Computed values

As measured, Al2Se3 (defect wurtzite, P63mc) has a band gap of 3.1 eV (300 K). According to HSEsol, Al2Se3 (space group Pca21) has a calculated band-gap energy of 3.47 eV.
According to HSE06 hybrid DFT, Ca3S2Br2 (space group R-3m) has a calculated band-gap energy of 4.09 eV.
According to r2SCAN+rVV10, LiPbF3 (space group R-3c) has a calculated band-gap energy of 4.57 eV.
When ZrI2 (α (β-MoTe2 type), P21/m) is measured, the band gap is 0.1 eV (approximate, electrical). According to HSE06 hybrid DFT, ZrI2 (space group R3m) has a calculated band-gap energy of 0.88 eV.
According to DFT-LDA, an ultrathin sheet of In2GaSe4 (parallel bilayer, Se-on-Se stacking) has a calculated band-gap energy of 0.00 eV.
In the lab, BP (F-43m) shows a band gap of 2.2 eV (powder, optical spectroscopy). According to GFN1-xTB (tight binding), wurtzite boron phosphide has a calculated band-gap energy of 2.57 eV.
According to HSE06 hybrid DFT, Na3NbS4 (space group I-43m) has a calculated band-gap energy of 2.66 eV.
According to GW (G0W0 from r2SCAN), cadmium gallium telluride (space group I-42m) has a calculated band-gap energy of 1.49 eV.